crystal	space group	system	theory	remark	result	experimental value
ZnMoN2	P63/mmc	-	r²SCAN	-	average electron effective mass 0.53 m0	-
Sc5SbSe4(100) surface	Immm	11.0 Å film	BEEF-vdW	-	E_vac − E_F 3.57 eV	-
HgZn11Ga2Al2S16Cl4	P-4	-	r2SCAN+rVV10	-	theoretical bandgap 2.18 eV	-
Ca2AgAu3Al4	P-4m2	-	r²SCAN	-	V/N 20.2 Å³/atom	-
La2Ni2AsP	P-6m2	neutral Ni-site vacancy (next to 3 P), 24-atom cell	PBEsol+DMFT	-	largest persistent d-electron local moment in the paramagnet 0.044 μB; largest instantaneous d-electron local moment 0.999 μB	-
CaCo2Zn	R3m	-	r²SCAN	-	avg. Im ε_inter for λ from 800 to 2500 nm 24	-
LaPtCrO6	P-31c	-	r²SCAN	-	absolute value of the nuclear quadrupole coupling constant of chromium 21.2 MHz; highest Cr NQR frequency 10.6 MHz; V_zz(O) 7.95 ×10²¹ V/m²; (V_xx − V_yy)/V_zz at the O site 0.68; absolute value of the nuclear quadrupole coupling constant of oxygen 4.92 MHz; highest O NQR frequency 1.37 MHz	-
PdCr6S8	R-3	-	r²SCAN	-	stiffness coefficient c11 78.9 GPa; stiffness coefficient c12 25.1 GPa; stiffness coefficient c13 31.0 GPa; stiffness coefficient c33 170 GPa; stiffness coefficient c44 28.7 GPa; stiffness coefficient c14 13.6 GPa	-
MnVO4	I41md	-	r2SCAN+U	-	modulus of rigidity (G) 127 GPa; Young modulus 324 GPa	-
KEuS2	R-3m	-	r2SCAN+rVV10	-	compression modulus 42 GPa	-
GaN (10-10)–GdB6 interface	-	-	r²SCAN	-	areal energy density of the interface 1.52 J/m²	-
CrSb2	Pnnm	-	r²SCAN	-	magnetic moment per atom 0.00 μ_B/atom	CrSb2 (I4/mcm): saturation moment per atom = 0.4 μB (saturation moment)
In5Sb	P-62m	-	r²SCAN	-	mean Bader charge on indium atoms 0.09 e; mean Bader charge on antimony atoms -0.45 e	-
ZrSn2S5Se	P3m1	-	r2SCAN+D3(BJ)	-	lowest ω_opt(Γ) (< 0 if imaginary) 21.35 cm^-1	-
CsIn4Cl5	C2/m	-	r2SCAN+rVV10 shifted to the HSE06 gap	-	theoretical excess of the optical onset over the energy gap 0.10 eV; direct optical absorption onset E_onset at 10 μm⁻¹ 2.99 eV; α at 589 nm (direct transitions only) 0.00 per μm; ideal PCE at 0.5 μm absorber thickness (direct transitions only) 8.5 %	-
Al5P2As2Sb	R3m	-	r²SCAN	without LO-TO splitting	maximum zone-center phonon frequency (no LO-TO splitting) 455 cm^-1	-
LaPt2CuZn	I-4m2	-	r²SCAN	-	imaginary dielectric function ε_2 (interband only) at 0.5 eV 67; imaginary dielectric function ε_2 (interband only) at 0.75 eV 61; imaginary dielectric function ε_2 (interband only) at 1 eV 36; imaginary dielectric function ε_2 (interband only) at 1.25 eV 16; imaginary dielectric function ε_2 (interband only) at 1.5 eV 14; imaginary dielectric function ε_2 (interband only) at 2 eV 14	-
InAl5P4Sb2	P3m1	-	LDA	-	DOS near E_F (about ±0.4 eV) 0.109 states/eV per atom	-
SrRuP	P4/nmm	-	r2SCAN+rVV10	-	theoretical bandgap in the monolayer limit 0.00 eV	-
CoGaGe	P4/nmm	+1.2% biaxial strain in the (001) plane	PBEsol	-	DOS near E_F (about ±0.2 eV) 0.411 states/eV per atom; spin polarization ratio near the Fermi energy 14.70 %; largest on-site spin moment 0.536 μB; magnetocrystalline anisotropy energy (positive for an easy axis) 0.023 meV per atom; magnetocrystalline anisotropy energy per unit volume (positive values favor an easy axis) 0.261 MJ/m³; orbital magnetic moment of the most magnetic element 0.030 μB	-
Ba2InTaS6	P21/c	-	r2SCAN+rVV10	-	electron DOS mass m_de 0.80 m0; effective DOS N_c (T = 300 K) 1.8e+19 cm⁻³; spacing of the two lowest CBs 0.00 eV; hole mass 2.0 m0; DOS effective mass m*_DOS (holes) 4.2 m0; effective density of states in the valence band at 300 K 2.2e+20 cm⁻³	-
melt-quenched amorphous Ge0.29Sb0.18S0.53	-	-	r2SCAN+rVV10	a learned potential made the glass; this method failed its lab check; its conductivities tend to be low	vibrational thermal conductivity at 600 K in the Allen–Feldman model 0.202 W/(m·K)	-
Rb2KTlBr4	P2/m	-	r2SCAN+rVV10	-	m_e*[010] 0.40 m0; effective electron mass at 9° to the ab-plane normal 0.61 m0; effective mass of electrons at an angle of 9° to the crystallographic a axis 1.5 m0	-
CuZnPu2O8	Cmmm	-	r2SCAN shifted to the HSE06 gap	-	real part of the refractive index for E ∥ a at 589 nm 2.44; RI at 589 nm (along b) 2.80; index of refraction along c at a wavelength of 589 nm 3.70	-